First-principles data

| Crystal | Symmetry | Case | observed | Theory | Calculated band gap [eV] |
|---|---|---|---|---|---|
| CsScO<sub>2</sub> | Pna2<sub>1</sub> | - | - | GW (G0W0 from r²SCAN) | 5.88 |
| hexagonal diamond silicon | - | (10-10) in-plane biaxial strain of +1.5% | unstrained Si (4-layer polytype, P63/mmc): band gap = 1.2 eV (optical transmission) | GW (G0W0 from PBE) | 0.80 |
| SrPtF6 | R-3 | - | - | DFT-r2SCAN | 3.26 |
| GaS | - | sheet, on the lattice of GaSe | - | HSE06@PBE | 2.06 |
| Ge3Sn | P3m1 | (11-20) surface, 8.3 Å film, hydrogen-capped | - | DFT-r2SCAN | 1.38 |
| C15 ScAl<sub>2</sub> | - | - | band gap = 0 eV (C15 (Cu2Mg type), a metal, no gap) | DFT-r2SCAN | 0.00 |
| AgCd<sub>2</sub>InSe<sub>4</sub> | Pc | - | - | r²SCAN+rVV10 | 0.67 |
| Ga3As2Sb | I-4m2 | - | - | PBE0 | 1.48 |
| K<sub>4</sub>Na<sub>4</sub>SiGe<sub>3</sub>As<sub>8</sub> | C2 | (001) in-plane biaxial strain of -1.2% | - | DFT-PBE | 0.71 |
| wurtzite boron phosphide | - | - | BP (zinc blende, F-43m): band gap = 2.0 eV | DFT-r2SCAN | 1.19 |
| C11b Hf<sub>2</sub>Cu | - | - | - | DFT-r2SCAN | 0.00 |
| Sr<sub>3</sub>(CN<sub>2</sub>)NCl | P3m1 | - | - | DFT-r2SCAN | 1.37 |
| ZrVSe<sub>4</sub> | Pc | - | - | HSEsol | 0.00 |
| BaNbO3 | P63/mmc | - | - | DFT-r2SCAN | 0.10 |
| CrV<sub>2</sub>O<sub>6</sub> | P4<sub>2</sub>nm | - | - | r²SCAN+U | 0.33 |
| zinc-blende lithium iodide | F-43m | - | LiI (NaCl structure, Fm-3m): band gap = 6.1 eV | DFT-HSE06 | 5.50 |